{"formula": "gamma-molybdenum monocarbide", "sg": "No. 187", "case": "under an applied pressure of 20 GPa", "xc": "r²SCAN", "cell volume per atom [A^3/atom]": 9.8}
{"formula": "ZrCuSiP", "sg": "P4/nmm", "xc": "r2SCAN+rVV10", "α_sol (flat surface) [%]": 49, "localized surface plasmon resonance quality factor −ε_1/ε_2 at 633 nm": 0.00, "R at 633 nm [%]": 50}
{"formula": "NaSn₂As₂", "sg": "No. 166", "xc": "r2SCAN+rVV10", "energy cost of exfoliation per unit area (ΔE_exf) [meV/Å²]": 80.0}
{"formula": "K3Cu3P2", "sg": "R-3m", "experiment": "volume 23.53 Å³/atom (diffraction)", "xc": "r2SCAN+rVV10", "cell volume per atom [A^3/atom]": 22.6}
{"formula": "Ti₂CS MAX phase", "case": "under an applied pressure of 5 GPa", "xc": "GGA-PBEsol", "density of states N(E) averaged over approximately E_F ± 0.2 eV [states/eV per atom]": 0.236}
{"formula": "ordered W₀.₅Mo₀.₅Se₂", "sg": "No. 187", "case": "substitutional As impurity at the Se site (AsSe) (next to 3 W), sublattice concentration 1/16", "xc": "PBE+D3(BJ)", "lattice parameter along the a axis [Å]": 3.289, "c-axis lattice parameter [Å]": 12.57, "average distance from the dopant site to its 3 nearest neighbors [Å]": 2.531, "per-atom volume change ΔV/V_0 [%]": -0.938}
{"formula": "AuTl", "sg": "No. 191", "xc": "r²SCAN", "mass density [g cm⁻³]": 12.69, "cohesive energy (E_coh) [eV/atom]": 2.70, "density of states at the Fermi level [per eV per atom]": 0.295}
{"formula": "Y₃Pt₂", "sg": "No. 148", "xc": "r²SCAN", "mass density [g cm⁻³]": 8.97, "decomposition energy (negative if stable) [meV/atom]": 9, "cohesive energy (E_coh) [eV/atom]": 5.87, "density of states at the Fermi level [per eV per atom]": 1.13}
{"formula": "palladium sulfide", "sg": "No. 131", "xc": "GGA-PBE", "c44 [GPa]": 14.40, "Poisson's ratio ν_H in the Hill approximation": 0.401, "polycrystalline P-wave velocity [km s⁻¹]": 4.628, "transverse acoustic velocity v_T in polycrystalline form [km s⁻¹]": 1.879, "θ_D from elastic constants [K]": 236.3}
{"formula": "2H-silicon carbide", "case": "-1.5% equibiaxial strain in (101̄0)", "xc": "Vashishta (force field)", "strain energy per atom [meV/atom]": 6.304, "average in-plane stress (σ_xx + σ_yy)/2 (tensile > 0) [GPa]": -6.705}
{"formula": "ordered Ta₀.₅Nb₀.₅C", "sg": "No. 187", "xc": "PET-OMAD-S (machine-learned potential)", "Hill-averaged shear modulus G_H [GPa]": 119.7, "Hill Young's modulus E_H [GPa]": 312.0, "c11 [GPa]": 429.8, "c12 [GPa]": 148.5, "c13 [GPa]": 161.9, "c33 [GPa]": 612.6}
{"formula": "A7 antimony", "case": "+2% equibiaxial strain in (0001)", "experiment": "unstrained Sb (R-3m): volume 30.14 Å³/atom (diffraction)", "xc": "GGA-PBEsol", "cell volume per atom [A^3/atom]": 30.4}
{"formula": "Ca₂AuAs", "sg": "No. 225", "xc": "r²SCAN", "calculated E_gap [eV]": 0.47}
{"formula": "monoclinic double perovskite La₂MgHfO₆", "xc": "r²SCAN", "calculated min. direct gap [eV]": 5.00}
{"formula": "Si₂GeO₆", "sg": "No. 21", "case": "-1% equibiaxial strain in (010)", "xc": "GGA-PBEsol", "cell volume per atom [A^3/atom]": 14.5}
{"formula": "Au", "sg": "Fm-3m", "experiment": "volume 16.88 Å³/atom (293 K, diffraction)", "xc": "GGA-PBEsol", "cell volume per atom [A^3/atom]": 17.0}
{"formula": "TaSeS", "sg": "No. 156", "xc": "r2SCAN+rVV10", "α_sol (flat surface) [%]": 54, "localized surface plasmon resonance quality factor −ε_1/ε_2 at 633 nm": 0.32, "R at 633 nm [%]": 50}
{"formula": "HfNbC₂", "sg": "No. 166", "xc": "MACE-MPA-0 (machine-learned potential)", "softest optical mode frequency at q = 0 (negative if unstable) [1/cm]": 129.5}
{"formula": "TiWCuNi", "sg": "F-43m", "xc": "GGA-PBE", "density of states N(E) averaged over approximately E_F ± 0.2 eV [states/eV per atom]": 1.310, "mean carrier speed at the Fermi energy [10⁵ m/s]": 2.072, "electron spin polarization in an energy window around E_F [%]": -9.54, "maximum local spin moment [Bohr magnetons]": 0.240}
{"formula": "NiSi2P3", "sg": "Imm2", "xc": "a learned potential, quasi-harmonic to first order, on a structure that the potential relaxed and DFT didn't", "average linear thermal expansion coefficient at 300 K (machine-learning potential) [ppm/°C]": 2.8, "mean linear thermal expansion coefficient from 300 to 1000 K predicted by a machine-learning potential [ppm/°C]": 3.9, "thermodynamic Grüneisen parameter at 300 K computed with a machine-learned interatomic potential": 0.49, "thermal pressure coefficient αK_T at 300 K (MLIP) [MPa/K]": 0.97, "linear thermal expansion coefficient along the a axis at 300 K from a machine-learning potential [ppm/°C]": 2.1, "MLIP-predicted axial thermal expansion coefficient α_b at 300 K [ppm/°C]": 1.8}
{"formula": "SrMg₂Ag", "sg": "No. 63", "xc": "GGA-PBE", "cell volume per atom [A^3/atom]": 27.3}
{"formula": "Mg₂RuH₆", "sg": "No. 12", "xc": "HSE06", "calculated min. direct gap [eV]": 4.57}
{"formula": "LiTlI₂", "sg": "No. 140", "xc": "PBEsol, fully quasi-harmonic", "direction-averaged CLTE (PBEsol, full QHA, T = 300 K) [ppm/°C]": 93.7}
{"formula": "cesium silver bismuth chloride double perovskite", "sg": "No. 225", "xc": "DD-r2SCANH with spin-orbit coupling", "excess of the smallest direct bandgap over the fundamental bandgap at the DD-r2SCANH level [eV]": 0.46}